compound	space group	case	method	remark	result
Be2Si2AsP3	C2	holes	r2SCAN + spin-orbit coupling	-	peak τ-scaled power factor σS²/τ at room temperature 15 ×10¹⁰ W/(m K² s); peak τ-scaled power factor σS²/τ at 600 K 46 ×10¹⁰ W/(m K² s); peak τ-scaled power factor σS²/τ at 900 K 83 ×10¹⁰ W/(m K² s)
Ti2Zr3Pb5O15	No. 160	-	r2SCAN	-	pressure derivative of the band gap -7.4 meV/GPa; calculated bandgap volume deformation potential αV 0.93 eV; calculated change in the smallest direct energy gap per unit volumetric strain 0.80 eV; B 125 GPa
GaAl3PAs3	No. 8	-	HSE06	-	calculated smallest direct gap 2.409 eV
CoPt3	Pm-3m	-	r2SCAN+DMFT at 600 K with a fixed double counting	-	share of the density of states projected onto magnetic ions at the poorer gap edge in dynamical mean-field theory (0 if there is no gap or a wide band sets it) 0.00 %
CaAg2Te2	P-3m1	electrons	HSE06 + spin-orbit coupling	-	thermoelectric power at room temperature and a carrier density of 1e+18 cm⁻³ -254 μV/K; thermoelectric power at room temperature and a carrier density of 1e+19 cm⁻³ -95 μV/K; thermoelectric power at room temperature and a carrier density of 1e+20 cm⁻³ -27 μV/K
InIr2Mg (110)	No. 225	11.1 Å thick layer	r2SCAN-L	doubtful: it includes the strain energy of another functional's geometry	γ_surf 1.64 J/m2
Ti5B2Bi	I4/mcm	-	r2SCAN	-	occupation n_6p per Bi atom 3.8; normalized first moment of the occupied Bi 6p projected density of states about EF -3.62 eV
AuCaAs (11-20)	No. 186	8.8 Å thick layer	HSE06	-	surface ionisation energy 4.47 eV
TiPtAl	P-62m	-	r2SCAN	-	DOS(EF) 0.36 per eV per atom
Bi2BaO4	No. 166	-	HSE06	-	ion-clamped dielectric constant 4.39; refractive index 2.09; double refraction 0.197; sub-gap reflectivity R 0.125; electronic contribution to the polarizability 17.9 Å³ per formula unit
PrAl3Br12	P3121	-	r2SCAN+rVV10	-	compression modulus 10 GPa
IrNbTa2	No. 131	-	r2SCAN	-	electric field gradient Vzz at Ta 11.8 ×10²¹ V/m²; tantalum electric field gradient (EFG) asymmetry parameter 0.48; Ta NQCC (absolute value) 907 MHz; maximum tantalum nuclear quadrupole resonance (NQR) frequency 190 MHz; electric field gradient Vzz at Nb 9.57 ×10²¹ V/m²; niobium electric field gradient (EFG) asymmetry parameter 0.00
Ga5Au2Mg4	No. 10	-	r2SCAN	-	interband imaginary permittivity ε″ at 0.5 eV 155; interband imaginary permittivity ε″ at 0.75 eV 87; interband imaginary permittivity ε″ at 1 eV 66; interband imaginary permittivity ε″ at 1.25 eV 48; interband imaginary permittivity ε″ at 1.5 eV 33; interband imaginary permittivity ε″ at 2 eV 19
Ni7Hf4Ge6	No. 229	-	r2SCAN	-	DOS(EF) 0.71 per eV per atom
HfCaSr3O6	No. 167	-	PBEsol ΔSCF, scaled to measurement	-	estimated position of the lowest-energy 4f–5d absorption of trivalent cerium 2.10 eV
K2O2Cl2	No. 164	-	r2SCAN+rVV10	-	conduction-band effective mass parallel to the ab plane 19 m_e
InHg2AgS4	No. 121	-	r2SCAN + spin-orbit coupling	The undoped crystal's own electrons and holes change the coefficient by 10 μV/K or more up to 10¹⁹ per cm³ at 600 K and up to 10²⁰ at 900 K, and the second set's often at heavier doping and lower temperature too. Those values, of which some even have their sign reversed, hang on the gap, and on giving electrons and holes the same relaxation time. r2SCAN usually makes a gap too narrow. HSE06 gives these bands a gap of 0.90 eV	intrinsic Seebeck coefficient at room temperature with DOS scattering -375 μV/K; intrinsic Seebeck coefficient at 600 K with DOS scattering -171 μV/K; intrinsic Seebeck coefficient at 900 K with DOS scattering -112 μV/K
thortveitite-type In2Si2O7	-	Al_i	a hydrogen-like model (on r2SCAN's band mass)	a hydrogen-like estimate	EC − ED 0.07 eV
Pd5ScS (100)	No. 123	terminated by a half layer of ScPd2, with Pd3S beneath	r2SCAN	-	γ_surf 1.42 J/m2
AgSr4F10	No. 166	-	HSE06	-	largest magnitude of the magnetisation integrated over one Ag-centred atomic sphere 0.67 Bohr magnetons
Cu2SiSe3	Cc	-	r2SCAN	-	Cu root mean square displacement (1D RMSD) at 298 K 0.130 Å; Si root mean square displacement (1D RMSD) at 298 K 0.091 Å; Se root mean square displacement (1D RMSD) at 298 K 0.097 Å
NiCrTe4	C2/m	-	r2SCAN+rVV10	-	DOS at EF with SOC 0.36 per eV per atom
SnBrCl	No. 62	-	r2SCAN+rVV10	-	conduction-band effective mass 0.66 m_e
Sc6S5	C2/m	-	r2SCAN	-	formation energy from the elements -1.93 eV atom⁻¹